r²SCAN+rVV10 run on BeGe2P2 in F222 finished: density ρ = 3.91 g cm⁻³, energy relative to the most stable decomposition products = 30 meV per atom, E_coh = 4.06 eV atom⁻¹
LDA run on Zn2Ca3P4 in C2/m (remark: doubtful: it includes the strain energy of another functional's geometry) finished: heat of formation = -0.92 eV atom⁻¹
r2SCAN run on Y4N2S3 in C2/c finished: m_e* at 7° from the (100) plane normal = 0.79 m_0, electron effective mass along the b axis = 1.6 m_0, effective mass of electrons at an angle of 7° to the crystallographic c axis = 7.7 m_0
r2SCAN run on Sc3SbTe2 in R-3m finished: density ρ = 5.53 g cm⁻³, energy relative to the most stable decomposition products = -2 meV per atom, E_coh = 4.49 eV atom⁻¹, DOS(E_F) = 0.50 per eV per atom
r2SCAN run on Hf6MnAs2 in P-62m finished: elastic stiffness constant C11 = 230 GPa, elastic stiffness constant C12 = 103 GPa, elastic stiffness constant C13 = 93.9 GPa, elastic stiffness constant C33 = 160 GPa, elastic stiffness constant C44 = 99.2 GPa
r²SCAN+rVV10 run on CdHgAsI in Pna21 finished: heat of formation = -0.31 eV atom⁻¹
r2SCAN run on AgPt2Y2 in P4/mbm finished: plasma frequency ω_p = 3.93 eV, √⟨v_F²⟩ = 4.91 ×10⁵ m/s, λ × ρ_0 = 17.2 ×10⁻¹⁶ Ω m², minimum plasma frequency = 3.69 eV, maximum Drude plasma frequency = 4.37 eV, ρλ along the most favorable axis = 13.7 ×10⁻¹⁶ Ω m²
HSE12+SOC run on CuIrHf in Cmcm, -1.6% biaxial strain in the (010) plane finished: calculated band gap = 0.00 eV
r2SCAN run on EuKSiS4 in P21 finished: average K Bader charge = 0.86 e, average Eu Bader charge = 1.80 e, average Si Bader charge = 2.71 e, average S Bader charge = -1.34 e
N12 run on Pt in P63/mmc finished: volume per atom = 15.2 Å^3/atom [measured: Pt (Fm-3m): volume = 15.09 Å³/atom (diffraction)]
r²SCAN+rVV10 run on CsDyZnSe3 in Cmcm finished: average Cs Bader charge = 0.81 e, average Dy Bader charge = 1.89 e, average Zn Bader charge = 0.73 e, average Se Bader charge = -1.14 e
r²SCAN+D3(BJ) run on Mo2TiS6 in Cm finished: average spacing between adjacent layers = 6.029 Å
r2SCAN run on Zn11Nd3 in Immm finished: volume-normalized absorption cross section of a small nanosphere in water (400–700 nm) = 14 μm²/μm³, volume-normalized absorption cross section of a small nanosphere in water (700–1350 nm) = 4.5 μm²/μm³
rVV10 run on AlSCl in P21/m finished: lowest optical-branch frequency at the BZ center (negative for an imaginary mode) = 80.23 cm⁻¹
r2SCAN run on NiMnSi2 in P21/m finished: heat of formation = -0.31 eV atom⁻¹
r2SCAN run on ThO2 in Fm-3m finished: electronic part of the relative permittivity (ε_el) = 4.51, ionic dielectric constant ε_ion = 16.1, refraction index = 2.12, linear birefringence = 0.000, R (below E_g) = 0.129, electronic contribution to the polarizability = 5.66 Å³ per formula unit [measured: electronic permittivity = 4.3 (square of refractive index above lattice frequencies), refractive index = 2.07 (single crystal, at 589.3 nm)]
r²SCAN+rVV10 run on Fm-3m InTe(111) on R-3m SrSn2As2(0001) finished: W_sep = 0.763 J/m2, shortest interatomic distance across the interface = 3.20 Å, ΔΦ (InTe relative to SrSn2As2) = 0.325 eV
r²SCAN+rVV10 with HSE06 band edges run on ZrSSe on MoTe2 (remark: unreliable, as it has next to no gap; this method failed a lab check: barrier for holes) finished: band offset VBM(MoTe2) − VBM(ZrSSe) = 1.097 eV
r2SCAN run on Ba2Pt4Zn3Ga in P-4m2 finished: barium electric field gradient (V_zz) = 2.01 ×10²¹ V/m², quadrupole asymmetry parameter for barium = 0.63, absolute value of eQV_zz/h at the barium nucleus = 11.5 MHz, highest nuclear quadrupole resonance frequency of barium = 6.09 MHz, gallium electric field gradient (V_zz) = 0.04 ×10²¹ V/m²
r2SCAN run on CuGePSe in Pca21 finished: calculated minimum vertical gap between the valence and conduction bands = 0.56 eV, calculated band gap with SOC = 0.45 eV
r2SCAN run on Ir4MgLa2As3 in P-4m2 finished: Ir–As nearest-neighbor distance = 2.41 Å, Mg–Ir nearest-neighbor distance = 2.63 Å, La–Ir nearest-neighbor distance = 3.15 Å
r2SCAN run on ZrH2Se in R3m finished: heat of formation = -0.92 eV atom⁻¹
r²SCAN+rVV10 run on Bi2In2La5 in Cmce finished: unsigned on-site spin magnetic moment (La, w/ SOC) = 0.10 Bohr magnetons, total spin mag. moment incl. SO coupling = 1.03 μB per formula unit
r²SCAN+rVV10 run on C6H4Cl2N2NiO in P2/c finished: volume per atom = 11.4 Å^3/atom [measured: volume = 11.98 Å³/atom (293 K, diffraction)]
r²SCAN + SOC run on ZrZn in Pm-3m, electrons (remark: The undoped crystal's own electrons and holes change the coefficient by 10 μV/K or more up to 10²⁰ per cm³ at 300 K, up to 10²¹ at 600 K and up to 10²¹ at 900 K, and the second set's often at heavier doping and lower temperature too. Those values, of which some even have their sign reversed, hang on the overlap, and on giving electrons and holes the same relaxation time. HSE06 gives these bands no gap) finished: absolute Seebeck coefficient S(T = 600 K) at doping level N = 1e+18 cm⁻³ = 13 uV/K, absolute Seebeck coefficient S(T = 600 K) at doping level N = 1e+19 cm⁻³ = 13 uV/K, absolute Seebeck coefficient S(T = 600 K) at doping level N = 1e+20 cm⁻³ = 6 uV/K, absolute Seebeck coefficient S(T = 600 K) at doping level N = 1e+21 cm⁻³ = -50 uV/K
PBEsol run on TiVSeTe3 in P3m1 finished: total magnetic moment per atom = 0.16 μB per atom
r²SCAN with HSE06 band edges run on LaZnSbO in P4/nmm, Fe on Zn's site finished: number of unpaired electrons in the 0 charge state = 4, number of unpaired electrons in the -1 charge state = 3
r²SCAN shifted to the HSE06 gap run on MgRbCs2F5 in Immm finished: long-wavelength index of refraction = 1.50, electronic part of the relative permittivity (ε_el) = 2.25, refractive index at a wavelength of 589 nm = 1.51, birefringence Δn at long wavelengths = 0.011, Δn at 589 nm = 0.012, reciprocal dispersive power = 85
PBEsol run on TaV2C2 in R-3m finished: ab-plane ρ × λ = 10.44 10⁻¹⁶ Ω m², ρλ figure of merit for c-axis transport = 9.916 10⁻¹⁶ Ω m², Voigt-Reuss-Hill Poisson ratio ν_VRH = 0.267, isotropic aggregate V_P = 6.871 km s⁻¹, v_t (polycrystal) = 3.876 km s⁻¹, Debye temperature Θ_D from the average sound velocity = 579.3 K
HSE06 + SOC run on CuTe2Br in P21/c finished: intrinsic thermopower at 600 K with a scattering rate proportional to the density of states = -830 uV/K, intrinsic thermopower at 900 K with a scattering rate proportional to the density of states = -557 uV/K
r2SCAN run on YbSr3O4 in Pm-3m finished: bulk modulus B = 100 GPa
r2SCAN run on Sn4AgCo15 in P4/mmm (remark: doubtful) finished: lowest optical-branch frequency at the BZ center (negative for an imaginary mode) = -119.1 cm⁻¹